compound & space group & system & functional & remark & result & experiment \\
\hline
ordered Sn$_{0.5}$Si$_{0.125}$Ge$_{0.375}$ & Pmm2 & applied [001]–[100] shear of +6.75% & PET-MAD-S 1.6 (machine-learned potential) & - & lowest optical phonon frequency at Γ (imaginary shown as negative) 39.51 1/cm & - \\
WC-type VN & - & - & DFT (r2SCAN) & - & G-modulus 279 GPa; modulus of elasticity 664 GPa; ν 0.19; crystallographic density D$_{x}$ 6.36 g/cm³; K 355 GPa; elastic anisotropy (universal index) 0.18 & VN (Fm-3m): Poisson's ratio 0.256 (film, VRH average of measured elastic constants), bulk modulus 267.7 GPa (film, from elastic constants measured by line-focus acoustic microscopy); VN (NaCl type, Fm-3m): shear modulus 142 GPa, Young's modulus 357 GPa; VN (cubic, Fm-3m): density 6.04 g/cm³ \\
TaW$_{2}$Ti & Imm2 & fixed TaW$_{2}$Mo cell & DFT (r2SCAN) & - & lowest optical phonon frequency at Γ (imaginary shown as negative) 134.9 1/cm & - \\
TiRu$_{2}$Ni$_{3}$Al$_{4}$ (110) surface & P4mm & 6.3 Å thick layer & DFT (PBEsol) & - & surface energy per unit area 2.08 J/m^2 & - \\
BaAg$_{2}$GeSe$_{3}$S & P1 & - & HSE06 + spin-orbit coupling & - & equilibrium electron-hole pair density of the undoped crystal at 600 K 4.1e+14 cm⁻³; equilibrium electron-hole pair density of the undoped crystal at 900 K 3.1e+16 cm⁻³ & - \\
In(101) on BaO-ended BaZrO3(001) (cubic perovskite structure) & - & - & r2SCAN+rVV10 & - & interfacial distance 2.85 angstrom & - \\
Hf2Si & I4/mcm & -1% uniaxial strain along [110] & PET-MAD-S 1.6 (machine-learned potential) & - & lowest optical phonon frequency at Γ (imaginary shown as negative) 101.9 1/cm & - \\
Cs$_{3}$Al$_{2}$Sb$_{3}$ & P2$_{1}$/m & Si substituting for Al, at the chemical potential limit most favorable to the defect & r2SCAN+rVV10 with HSE06 band edges & - & defect formation energy at mid-gap 0.79 eV & - \\
La2Mn2O3Se2 & I4/mmm & - & DFT (r2SCAN) & - & minimum manganese–oxygen bond distance d$_{min}$ 2.05 angstrom; minimum lanthanum–oxygen bond distance d$_{min}$ 2.39 angstrom; minimum manganese–selenium bond distance d$_{min}$ 2.80 angstrom & - \\
Na$_{2}$TlYCl$_{6}$ & R$\bar{3}$ & - & r2SCAN+rVV10 & - & volume per atom 29.2 Å³/atom & - \\
Sr$_{6}$RhPd & Amm2 & - & r2SCAN+rVV10 & - & avg. Bader charge (Sr) 0.84 e; avg. Bader charge (Rh) -2.67 e; avg. Bader charge (Pd) -2.37 e & - \\
double perovskite NaBa$_{2}$IO$_{6}$ & - & - & DFT (r2SCAN) & - & G-modulus 53.8 GPa; modulus of elasticity 134 GPa; ν 0.25; crystallographic density D$_{x}$ 5.95 g/cm³; K 87.7 GPa; elastic anisotropy (universal index) 0.00 & - \\
Sc$_{2}$Te$_{3}$ & R$\bar{3}$c & - & r2SCAN+rVV10 & - & volume per atom 30.1 Å³/atom & Sc2Te3 (Fddd): volume 29.41 Å³/atom (298 K, diffraction) \\
Sr$_{2}$TaN$_{3}$ & C2/c & interstitial N & r2SCAN with HSE06 band edges & further charges may be stable & zero-phonon line (ZPL) for hole capture at q = -1 2.20 eV; relaxation energy for hole capture in charge state -1 0.69 eV; ⟨ħω⟩ (h⁺ capture, initial q = -1) 74 meV; lower bound to the Huang-Rhys S factor for hole capture at a centre in charge state -1 9.4; classical hole capture barrier from the configuration coordinate diagram (initial charge -1) 0.82 eV; E$_{em}$ (radiative h⁺ capture, initial charge -1) 1.51 eV & - \\
Pb2ZrTiO6 & P4mm & Ti vacancy & r2SCAN with HSE06 band edges & further charges may be stable & (4+/+) defect level above the top of the valence band 0.52 eV; (4+/+) defect level below the bottom of the conduction band 2.96 eV; (+/0) defect level above the top of the valence band 0.56 eV; (+/0) defect level below the bottom of the conduction band 2.92 eV; (0/4-) defect level above the top of the valence band 0.81 eV; (0/4-) defect level below the bottom of the conduction band 2.67 eV & - \\
NbPtSi & P63mc & - & HSE12 & - & density of states within about 0.2 eV of the Fermi energy 0.451 states/eV per atom & - \\